crystal; space group; system; theory; remark; volume [Å3/atom]; experiment
yttrium indium selenide (YInSe₃); R3m; -; r2SCAN+rVV10; -; 28.8; -
Ba₆PI₃Br₂; C2/m; -; r2SCAN+rVV10; -; 38.4; -
Ni₈Pt₃Ga intermetallic; Cm; -; r2SCAN; -; 12.2; -
SrFe2Se4; I4/m; -; SevenNet-0 (machine-learned potential); -; 23.7; -
Na3NpGe2Se6; C2/m; -; r2SCAN+rVV10; -; 24.0; -
ordered CdSe₀.₅S₀.₂₅Te₀.₂₅; Pm; -; r2SCAN; -; 29.4; -
FeNiCo₆Al₄ intermetallic; Pmmm; 2 + 2 superlattice; PET-OMat-S (machine-learned potential); -; 11.5; -
CsSCN (cesium thiocyanate); Pnma; -; RPBE; it relaxed far from the starting structure; 37.1; volume = 26.31 Å³/atom (diffraction)